Q: What does optB88-vdW give for L10 NiPd [P4/mmm]?
A: The net magnetic moment is 0.5 μB per atom.

Q: What does r²SCAN with HSE06 band edges give for Al on Si's site in Ca2GeSiN4 [I-4] (in equilibrium with the phases into which the crystal would decompose)?
A: The formation energy with Fermi level at valence band top (charge +3) is 1.62 eV, the formation energy with Fermi level at valence band top (charge +2) is 1.45 eV, the formation energy with Fermi level at valence band top (charge 0) is 2.13 eV and the formation energy with Fermi level at valence band top (charge -1) is 2.97 eV.

Q: What does r²SCAN give for LaMnCoSi2 [I-4m2]?
A: The shear modulus is 79.0 GPa, the Young's modulus is 187 GPa, the Poisson ratio is 0.18, the density is 5.96 g/cm³, the hydrostatic bulk modulus is 97.9 GPa and the universal anisotropy index is 0.34.

Q: What does r²SCAN give for beryllium arsenide [Ia3̄]?
A: The density is 3.95 g/cm³, the energy above competing phases is 41 meV/atom and the cohesive energy is 3.57 eV/atom.

Task: estimate the r²SCAN result for Mg₂IrAg [P4/mmm].
Answer: density 8.89 g/cm³, energy above competing phases -3 meV/atom, cohesive energy 3.66 eV/atom and states at Fermi level 0.28 per eV per atom

Q: What does r²SCAN with HSE06 band edges give for Ti at the Nb position (Ti_Nb) in Nb₂O₂(SO₄)₃ [Pna2₁] (4a (0.12, 0.62, 0.05))?
A: The transition level above valence band (+2/+1) is 1.41 eV, the transition level below conduction band (+2/+1) is 3.34 eV, the transition level above valence band (+1/0) is 1.42 eV, the transition level below conduction band (+1/0) is 3.32 eV, the transition level above valence band (0/-1) is 1.55 eV and the transition level below conduction band (0/-1) is 3.19 eV.

Q: What does r²SCAN+U give for NaAg₂CuCl₆ [P1]?
A: The volume is 23 Å³ per atom.

Q: What does r²SCAN give for Ca₆PdIn₃ [P2₁/m]?
A: The mean Bader basin volume (Ca) is 16.9 Å³, the mean Bader basin volume (Pd) is 44.6 Å³ and the mean Bader basin volume (In) is 47.5 Å³.

Task: estimate the HSE result for PtIrO₄ [P2/m].
Answer: sizes of the largest moments within atomic spheres (Ir) 0.45 μB

Q: What does r²SCAN+rVV10 give for zirconium disulfide [I4/m]?
A: The field gradient Vzz (Zr) is 2.41 ×10²¹ V/m², the field gradient's asymmetry (Zr) is 0.42, the quadrupole coupling size (Zr) is 10.3 MHz and the highest NQR line (Zr) is 2.98 MHz.

Task: estimate the r²SCAN result for Ca2Pt3CuAs4 [P-4m2].
Answer: states at the Fermi level 0.25 per eV per atom

Q: What does r²SCAN+rVV10 give for a cubic ZnTe(110)/chalcopyrite CuAlTe₂(110) stack, coincidence cell 2?
A: The work of separation is 0.14 J/m², the shortest distance across is 2.30 Å and the interface dipole is -0.06 eV.

Q: What does r²SCAN+rVV10 give for Ba₆Se₃SBr₂ [C2/m]?
A: The nearest neighbours (Ba–S) is 3.20 Å, the nearest neighbours (Ba–Se) is 3.20 Å and the nearest neighbours (Ba–Br) is 3.35 Å.

Q: What does r²SCANh give for ilmenite nickel titanate (uniaxial [0001] strain of +2%) (remark: doubtful: the run may have ended in a false, metastable or unconverged electronic or spin state)?
A: The calculated band gap is 3.7 eV.

Q: What does r²SCAN+U give for Ti₃O₅F [P1̄]?
A: The magnetisation is 0.12 T.

Q: What does r²SCAN give for Sc₃Pd₄Ag [R3̄m]?
A: The bulk modulus is 124 GPa.

Q: What does r²SCAN+rVV10 give for C10H18N2O2 [P-1]?
A: The electrons per atom (filled shells, C 2p) is 2.9, the band centre from the valence band top (filled shells, C 2p) is -4.22 eV, the electrons per atom (filled shells, H 1s) is 0.7, the band centre from the valence band top (filled shells, H 1s) is -4.77 eV, the electrons per atom (filled shells, O 2p) is 4.5 and the band centre from the valence band top (filled shells, O 2p) is -3.90 eV.

Q: What does r²SCAN0 give for CsHgBiBr3Cl3 [P1] (on the lattice of RbHgBiBr3Cl3)?
A: The calculated band gap is 4.6 eV.

Task: estimate the r²SCAN result for Ag₂MgGeS₄ [I4̄].
Answer: highest polar longitudinal frequency 411 cm-1

Task: estimate the r²SCAN result for SmYO₂(O₂) [Cm].
Answer: volume 13 Å³ per atom

Task: estimate the r²SCAN+rVV10 shifted to the HSE06 gap result for FrTl4Cl5 [Immm].
Answer: onset of direct absorption at 1 per μm 3.67 eV, calculated onset above band gap 0.10 eV, onset of direct absorption at 10 per μm 4.25 eV, direct absorption at 589 nm 0.00 per μm and efficiency of an ideal solar cell 0.5 μm thick by direct absorption 0.6 %

Q: What does r²SCAN+rVV10 give for C₃H₆N₄O [P2₁/c]?
A: The electrons per atom (filled shells, N 2p) is 3.2 and the band centre from the valence band top (filled shells, N 2p) is -4.14 eV.

Q: What does r²SCAN give for CdP2 [I4122] (at 300 K)?
A: The lattice thermal conductivity (a) is 4.3 W/(m K), the lattice thermal conductivity (b) is 4.3 W/(m K) and the lattice thermal conductivity (c) is 7.0 W/(m K).
Experimentally, CdP2 (P43212) has a thermal conductivity of 15 W/(m K) (single crystal, 300 K).

Task: estimate the HSE result for LiAgIn₂S₄ [I4̄] (with the lattice vectors of LiAgGa₂S₄).
Answer: calculated smallest direct gap 2.662 eV

Task: estimate the r²SCAN with HSE06 band edges result for a Ca-on-Cu antisite (Ca_Cu) in CaCuP [P6₃/mmc].
Answer: transition level above valence band (+1/0) 0.38 eV and transition level below conduction band (+1/0) 0.03 eV

Q: What does r²SCAN give for Au₂InSn [Pm]?
A: The colour CIELAB (L*) is 91, the colour CIELAB (a*) is 1, the colour CIELAB (b*) is 1 and the colour CIELAB (C*) is 2.

Q: What does r²SCAN give for K₂RhTe₃O₁₂ [R3̄m]?
A: The volume is 14 Å³ per atom.

Task: estimate the r²SCAN result for HfAu2Zn8 [Immm].
Answer: mean Bader basin volume (Hf) 14.3 Å³, mean Bader basin volume (Au) 22.2 Å³ and mean Bader basin volume (Zn) 14.6 Å³

Q: What does r²SCAN+U give for CuCoAlO₄ [P4₁22] (temperature: 300 K)?
A: The lattice thermal conductivity (a) is 29 W/(m K), the lattice thermal conductivity (b) is 29 W/(m K) and the lattice thermal conductivity (c) is 30 W/(m K).

Task: estimate the r²SCAN result for MgRh₃B [Pm3̄m].
Answer: states at the Fermi level 0.64 per eV per atom

Q: What does r²SCAN+rVV10 give for Cs4Sc3NpSe8 [R-3m]?
A: The energy above hull is 18 meV/atom, the cohesive energy is 4.48 eV/atom, the density is 5.30 g/cm³ and the formation energy with spin-orbit coupling is -1.819 eV/atom.

Q: What does GGA-PBEsol give for ordered Ga₀.₅In₀.₅As₀.₅Sb₀.₅ [Pmm2]?
A: The shear modulus (Hill average) is 27.13 GPa, the Young's modulus (Hill average) is 69.50 GPa, the Poisson's ratio (Hill average) is 0.281, the Vickers hardness (empirical estimate) is 4.097 GPa, the longitudinal speed of sound in a polycrystal is 3.997 km/s and the transverse speed of sound in a polycrystal is 2.207 km/s.